DFT results

DFT-r2SCAN gives NiDyC2 (Amm2) a mean atomic volume of 12.0 Å^3/atom. Experimentally, NiDyC2 (Amm2) has a volume of 12.00 Å³/atom (diffraction). DFT (LDA) predicts that rubidium orthoarsenate (Rb3AsO4) (P63) (remark: doubtful: it includes the strain energy of another functional's geometry) has an E_f of -1.74 eV per atom. In the lab, Rb3AsO4 (phase not stated) shows a formation enthalpy of -2.1623 eV/atom (single crystal, 298.15 K). DFT-r2SCAN predicts that LaYSc (P3m1) has a mean Bader atomic volume of lanthanum of 35.5 Å^3, a mean Bader atomic volume of yttrium of 28.8 Å^3 and a mean Bader atomic volume of scandium of 29.4 Å^3. DFT-r2SCAN gives Sc3PdPt2Ga3 (P-62m) an elastic modulus c11 of 213 GPa, an elastic modulus c12 of 97.6 GPa, an elastic modulus c13 of 113 GPa, an elastic modulus c33 of 131 GPa and an elastic modulus c44 of 61.3 GPa. DFT-PBEsol gives Pd14VMg (P4/mmm) a density of states N(E) averaged over approximately EF ± 0.4 eV of 1.181 states/eV per atom, a spin polarization ratio near the Fermi energy of 4.71 % and a highest spin magnetic moment among all atomic sites of 0.452 Bohr magnetons. r2SCAN+rVV10 gives copper indium diselenide (CuInSe2) (P-4m2) a shear modulus of 22.8 GPa, an elastic modulus of 61.3 GPa, a lateral contraction ratio ν of 0.34, a calculated density of 5.77 g cm⁻³, a bulk modulus of 65.1 GPa and a universal anisotropy index (5G_V/GR + KV/KR − 6) of 0.99. When CuInSe2 (I-42d) is measured, the shear modulus is 21.81 GPa (polycrystal, 295 K, from pulse-echo speeds of sound), the Poisson's ratio is 0.35 (polycrystal, 295 K, from pulse-echo speeds of sound) and the density is 5.75 g/cm³. When CuInSe2 (chalcopyrite, I-42d) is measured, the Young's modulus is 68.8 GPa (ultrasound) and the bulk modulus is 53.6 GPa. DFT-r2SCAN predicts that UTh2Ca3N6 (C2/m) has a main component Vzz of the EFG tensor at Th of 38.3 ×10²¹ V/m², a (Vxx − Vyy)/Vzz at the Th site of 0.05, an absolute value of the nuclear quadrupole coupling constant of thorium of 2883 MHz and a highest ν_NQR(Th) of 865 MHz. DFT-r2SCAN predicts that L12 Ag3Mg has an electron-phonon resistivity at 300 K along the direction of highest conductivity of 3.02 uOhm cm. DFT-HSE06 gives Cs2AuCuTe2 (C2/m) a mean Te–neighbor distance (2 nearest neighbors) of 2.542 angstrom. DFT-HSE06 gives Li3Nb2VO6 (C2/m) a maximum absolute local magnetic moment on V (atomic-sphere integration) of 1.54 Bohr magnetons. PET-OMAD-S (machine-learned potential) predicts that MgHg7Te8 (I-42m) (remark: without LO-TO splitting) has a top zone-centre optical mode of 237 cm-1. r2SCAN+rVV10 predicts that Fm-3m LaSe(100) on I-4 BPO4(100) (remark: this method failed a lab check: work of separation) has a separation work of 0.758 J m-2. DFT-r2SCAN predicts that Ho3NdS6 (P21/m) (at 300 K) has a κL along a of 2.5 W/(m K), a lattice thermal conductivity along the b axis of 4.4 W/(m K) and a lattice thermal conductivity along the c axis of 3.4 W/(m K). DFT-r2SCAN gives PtRhRu (I4mm) a ρ × λ (worst axis) of 8.92 ×10⁻¹⁶ Ω m². DFT-r2SCAN gives SrAlRuO6 (P312) (at 300 K) a third- to second-order force ratio F3/F2 in percent at classical thermal displacements of 16, a four-phonon share of heat-carrying phonon scattering in per cent of 6 and a 100 × κC/(κP + κC) of 8. DFT-PBEsol predicts that a (101) slab of Ru3MnV2 (P4/mmm) (5.7 Å film) (remark: not the ground state; doubtful) has a net magnetic moment μ of 0.44 Bohr magnetons per atom. DFT-r2SCAN gives SrCa2Al4 (Immm) a density of states at the Fermi energy of 0.49 per eV per atom. DFT-HSE06 gives Ge2TeSe2 (Cc) a calculated minimum vertical gap between the valence and conduction bands of 1.78 eV. r2SCAN+rVV10 predicts that LaMg3Sb3 (R-3) (remark: without LO-TO splitting) has a top zone-centre optical mode of 265 cm-1. r2SCAN+U predicts that Ni5ZrO10B2 (Pmc21) has an electron occupation of the 3d subshell per nickel atom of 8.2, a centre of gravity of the occupied Ni 3d states with respect to the top of the valence band of -3.55 eV, an electron occupation of the 4d subshell per zirconium atom of 1.8, a centre of gravity of the occupied Zr 4d states with respect to the top of the valence band of -6.02 eV, an electron occupation of the 2p subshell per boron atom of 1.0 and a centre of gravity of the occupied B 2p states with respect to the top of the valence band of -6.53 eV. DFT-r2SCAN gives FeNiPd (I4mm) a reflectivity (450 nm) of 62 %, a reflectivity (550 nm) of 64 %, a reflectivity (633 nm) of 66 % and a reflectivity (650 nm) of 66 %. r2SCAN+rVV10 gives Cs6PdSb2 (R-3m) an absolute value of the nuclear quadrupole coupling constant of antimony of 75.0 MHz and a highest ν_NQR(Sb) of 22.5 MHz. DFT-HSE06 gives the (110) surface of LaY2TaO7 (Cmcm) (ending in half a plane of O over 2 O and Y, from the bulk band edges) a conduction band minimum below the vacuum level of 1.79 eV. r2SCAN+rVV10 with HSE06 band edges predicts that LaOBr/arsenene bilayer (remark: this method failed a lab check: barrier for holes) has a hole barrier from arsenene into LaOBr of 2.26 eV.